CsLuO₂ in No. 194; B3LYP; calculated energy gap: 4.44 eV
SrMgSi in No. 62, point defect V_Sr; r²SCAN with HSE06 band edges; (0/-) CTL above the VBM: 0.01 eV; (0/-) CTL below the CBM: 0.35 eV; (-/2-) CTL above the VBM: 0.03 eV; (-/2-) CTL below the CBM: 0.32 eV
pyrochlore In₂Ir₂O₇; GGA-PBEsol; unit cell dimension a: 10.01 Å; crystallographic density Dx: 9.619 g/cc; average nearest-neighbor distance: 2.020 Å; mean nearest-neighbour (NN) distance of indium for a coordination number of 8: 2.355 Å [experimental value: a = 9.988 Å (295 K, powder X-ray diffraction)]
Hf2V3Ir in R-3m; r²SCAN; incompressibility: 198 GPa
LaSnSe in No. 139, (100) surface plane, film 8.4 angstroms in thickness; DFT-LDA; calculated energy gap: 0.00 eV
HfTi3P4 in P3m1; r²SCAN; N(EF): 0.37 per eV per atom
Sr₂PtCuAl₄ in No. 6; HSE; average DOS within approximately ±0.4 eV of the Fermi level: 0.368 states/eV per atom
SrNiTeO₆ in No. 149; r²SCAN+U; electron eff. mass (ab plane): 2.4 m₀; conduction-band effective mass along c: 5.5 m₀